Computed values

monoclinic Sn4SSe3 (space group C2/m), uniaxial strain ε = -0.8% along [001] by DFT-r2SCAN → computed band gap 0.00 eV; vs lab value: unstrained Sn4SSe3 (alloy, Pnma): band gap 0.99 eV (77 K)
tetragonal Ni2LaP2 (space group I4/mmm) by HSEsol+SOC → computed band gap 0.00 eV; vs lab value: band gap 0 eV (a metal, no gap)
monoclinic PbBeMgSiAs4 (space group C2) by mTASK → computed band gap 0.67 eV
Zr5NiPb3 (space group P63/mcm) by DFT-r2SCAN → computed band gap 0.00 eV
K2LaBiTe4 (space group P2/m) by r2SCAN+rVV10 → computed band gap 1.79 eV
CoNiAl2 (space group Cm), on the lattice of PtNiAl2 by DFT-HSE06 → computed band gap 0.00 eV
BaCuAsSe3 (space group P21/m) by DFT-HSE06 → computed band gap 0.79 eV
orthorhombic PuMn2S4 (space group Cmcm) by DFT-HSE06 → computed band gap 0.00 eV
monoclinic Cd2GeSe4 (space group C2) by DFT-r2SCAN → computed band gap 1.42 eV
monoclinic TaBiCaBaO6 (space group Cm), fixed BaSrBiTaO6 cell by GW (G₀W₀@HSE06) → computed band gap 4.17 eV
monoclinic SrSe2F10 (space group C2/c) by DFT-HSE06 → computed band gap 6.42 eV
monoclinic TlCl2Br (space group Cm), pressure: 4.5 GPa by r2SCAN+D3(BJ) → computed band gap 1.92 eV